Calculated properties

At the r2SCAN+rVV10 level, CsCu2TaSe4 [Ama2] shows a ΔE_hull of 0.0 meV/atom, a cohesive energy (E_coh) of 4.41 eV atom⁻¹, a density of 5.79 g cm⁻³ and an E_form (SOC) of -0.883 eV atom⁻¹. According to r2SCAN+rVV10, SiAs4Se8 [No. 216] has a ΔE_hull of 49 meV/atom, a cohesive energy (E_coh) of 3.15 eV atom⁻¹ and a density of 4.91 g cm⁻³. According to r2SCAN, SrPaO2N [I4/mcm] has a ΔE_hull of 25 meV/atom, a cohesive energy (E_coh) of 6.71 eV atom⁻¹, a density of 7.58 g cm⁻³ and an E_form (SOC) of -2.995 eV atom⁻¹. At the r2SCAN level, KGaP4O12 [No. 12] shows a ΔE_hull of 0.0 meV/atom, a cohesive energy (E_coh) of 5.19 eV atom⁻¹ and a density of 2.71 g cm⁻³. In the lab, KGaP4O12 (monoclinic) shows a density of 2.55 g/cm³. At the r2SCAN+U level, Sr2CoIrO6 [No. 2] shows a ΔE_hull of 0.0 meV/atom, a density of 7.04 g cm⁻³ and an E_form (SOC) of -2.040 eV atom⁻¹. At the r2SCAN+rVV10 level, CsSm2AgS4 [No. 63] (remark: 4f levels left out) shows a ΔE_hull of 5 meV/atom and a density of 5.31 g cm⁻³. According to r2SCAN+rVV10, CsUS3 [No. 194] has a ΔE_hull of 23 meV/atom, a cohesive energy (E_coh) of 4.81 eV atom⁻¹, a density of 4.87 g cm⁻³ and an E_form (SOC) of -1.630 eV atom⁻¹. At the r2SCAN+rVV10 level, WSe2 (tungsten diselenide) [No. 186] shows a ΔE_hull of 5 meV/atom, a cohesive energy (E_coh) of 5.21 eV atom⁻¹, a density of 9.07 g cm⁻³ and an E_form (SOC) of -0.584 eV atom⁻¹. In experiments on WSe2 (P63/mmc), the cohesive energy is 5.13 eV per atom (heats of formation), the density is 9.2 g/cm³ and the formation enthalpy is -190 kJ/mol (at 298 K). At the r2SCAN+rVV10 level, C17H14F3N3O2S [No. 2] shows a ΔE_hull of 299 meV/atom, a cohesive energy (E_coh) of 5.01 eV atom⁻¹ and a density of 1.62 g cm⁻³. According to r2SCAN+rVV10, C4H10N4S2 [No. 14] has a ΔE_hull of 115 meV/atom, a cohesive energy (E_coh) of 4.13 eV atom⁻¹ and a density of 1.41 g cm⁻³. At the r2SCAN+U level, Rb4NaNp3O12 [No. 139] shows a ΔE_hull of 0.0 meV/atom and a density of 6.48 g cm⁻³. According to r2SCAN+U, Sr2FeAsO6 [Fm-3m] has a ΔE_hull of 72 meV/atom and a density of 5.86 g cm⁻³. According to r2SCAN+rVV10, LiBa2GaS4 [No. 11] has a ΔE_hull of 0.0 meV/atom, a cohesive energy (E_coh) of 4.53 eV atom⁻¹ and a density of 4.03 g cm⁻³. According to r2SCAN, TlZn3GaO6 [No. 160] has a ΔE_hull of 28 meV/atom, a cohesive energy (E_coh) of 3.93 eV atom⁻¹, a density of 7.05 g cm⁻³ and an E_form (SOC) of -1.525 eV atom⁻¹. According to r2SCAN+U, Li7FeO5F [No. 1] has a ΔE_hull of 68 meV/atom and a density of 2.46 g cm⁻³. According to r2SCAN+U, FrVOF3 [Pbam] has a ΔE_hull of 0.0 meV/atom, a density of 5.37 g cm⁻³ and an E_form (SOC) of -2.976 eV atom⁻¹.